| compound | space group | system | method | remark | result | observed |
|---|---|---|---|---|---|---|
| Hf<sub>3</sub>Co<sub>2</sub>Cu | Cmmm | - | r2SCAN | - | ρλ along the worst axis 17.8 ×10⁻¹⁶ Ω m²; transport spin polarization 64 % | - |
| Ca2Cu3Zn4 | Fmmm | - | r2SCAN | - | Ca 3d PDOS at E<sub>F</sub> (states/eV/Ca atom) 0.51; Cu 3d PDOS at E<sub>F</sub> (states/eV/Cu atom) 0.088; Zn 3d PDOS at E<sub>F</sub> (states/eV/Zn atom) 0.007 | - |
| Cs<sub>2</sub>BaTe<sub>2</sub> | Ibam | lattice fixed to that of Cs<sub>2</sub>PbTe<sub>2</sub> | r2SCAN | - | harmonic mean of the directional hole effective masses 1.182 m₀ | - |
| YMg<sub>2</sub>Cu<sub>3</sub> | P6<sub>3</sub>/mmc | - | r2SCAN | metallic, and in good metals electrons carry most of the heat | ratio of bulk modulus to shear modulus 2.10; longitudinal speed of sound 4.78 km s⁻¹; transverse sound velocity 2.58 km s⁻¹; Debye-averaged speed of sound 2.88 km s⁻¹; Debye temp. 330 K; minimum lattice thermal conductivity 0.82 W/m-K | - |
| SrMgHf<sub>2</sub>O<sub>6</sub> | P4<sub>2</sub>/nmc | - | r2SCAN | - | K<sub>0</sub> 182 GPa | - |
| Ga2Co3Dy | P6/mmm | - | r2SCAN | - | ΔE<sub>f</sub> -0.3 eV atom⁻¹ | - |
| Hf4TiSe8Te2 | P3m1 | - | rev-vdW-DF2 | - | atomic volume 25 Å3/atom | - |
| HfGeSe | P4/nmm | - | r2SCAN | - | G 78 GPa; modulus of elasticity 191 GPa | - |
| C<sub>6</sub>H<sub>4</sub>Cl<sub>2</sub>N<sub>2</sub>NiO | P2/c | - | r2SCAN+rVV10 | - | mean vibrational wavenumber of the Ni sublattice 189 cm^-1; mean vibrational wavenumber of the C sublattice 870 cm^-1; mean vibrational wavenumber of the O sublattice 592 cm^-1; mean vibrational wavenumber of the N sublattice 712 cm^-1; mean vibrational wavenumber of the H sublattice 1657 cm^-1; mean vibrational wavenumber of the Cl sublattice 183 cm^-1 | - |
| Li<sub>2</sub>La<sub>2</sub>Ti<sub>3</sub>O<sub>10</sub> | I4/mmm | valence-band holes | HSE06+SOC | - | max. power factor/τ (T = 300 K) 29 ×10¹⁰ W/(m K² s); max. power factor/τ (T = 600 K) 52 ×10¹⁰ W/(m K² s); max. power factor/τ (T = 900 K) 61 ×10¹⁰ W/(m K² s) | - |
| Ti<sub>4</sub>Fe<sub>2</sub>As<sub>3</sub> | Amm2 | (131) slab | r2SCAN | on the FeAs side of (131), next to Ti | r2SCAN activation energy for dissociation of adsorbed H<sub>2</sub> 0.07 eV; transition-state energy E<sub>TS</sub> for dissociative adsorption of H<sub>2</sub> (r²SCAN) -0.33 eV | - |
| Ba<sub>4</sub>PI<sub>2</sub>Br | P2/m | - | r2SCAN+rVV10 | - | ρλ along the worst axis 40.1 ×10⁻¹⁶ Ω m² | - |
| Pb<sub>2</sub>Ti<sub>3</sub>O<sub>8</sub> | C2/m | vacancy on the Pb sublattice (V<sub>Pb</sub>), under the most favorable growth conditions for the defect | r2SCAN+rVV10 with HSE06 band edges | further charges may be stable | defect formation enthalpy with the Fermi energy at midgap 0.52 eV | - |
| Fe<sub>3</sub>Co<sub>4</sub>Si | I4/mmm | - | r2SCAN | - | d ln μ/d ln V of the magnetic moment μ 0.37; K 209 GPa | - |
| P63/mmc BN(0001) on P-4m2 HgCdTe2(001) [zincblende (100)] | - | - | r2SCAN+rVV10 | - | ideal work of separation (W<sub>sep</sub>) 0.274 J m-2; shortest nearest-neighbour distance across the interface 3.48 Å; interfacial dipole energy -0.252 eV | - |
| cubic BaSnO<sub>3</sub> | - | - | PBEsol | - | theoretical bandgap energy 0.8 eV | band gap = 2.99 eV (cubic perovskite, single crystal, 300 K, optical absorption) |
| Ga<sub>3</sub>AlN<sub>4</sub> | Pmn2<sub>1</sub> | - | r2SCAN | - | ΔE<sub>f</sub> -0.9 eV atom⁻¹ | - |
| Sc<sub>5</sub>HfRh<sub>6</sub> | Cmmm | - | r2SCAN | - | position of the reflectivity dip 420 nm; reflectivity at the dip 29 % | - |
| RhTe | P4/nmm | - | r2SCAN, for the best-conducting or the mean polarisation | above a zero of ε1 at 0.87 eV that is too damped to count | lowest plasmon resonance energy (max-conductivity or avg. polarization) 18.99 eV | - |
| La<sub>4</sub>Zn | I4/mmm | - | r2SCAN | - | G 21.7 GPa; modulus of elasticity 52.9 GPa; Poisson's ratio ν 0.22; density 6.12 g/cm3; K 31.7 GPa; universal elastic anisotropy index 0.58 | - |
| Ir3Ge | Pm-3m | - | SevenNet-l3i5 (machine-learned potential) | - | frequency of the lowest Γ-point optical mode (negative values denote imaginary frequencies) 60.76 cm^-1 | - |
| Hf<sub>2</sub>IrPd | C2/m | - | r2SCAN | - | D(E<sub>F</sub>) 0.65 per eV per atom | - |
| SrIn<sub>1.25</sub>Y<sub>0.75</sub>O<sub>4</sub> | Pnma | random-alloy phase | r2SCAN | - | avg. NN spacing (In–O) 2.22 Å; avg. NN spacing (Y–O) 2.27 Å | - |
| Ca2NiF6 | P42/mnm | - | r2SCAN+U | - | atomic volume 14 Å3/atom | - |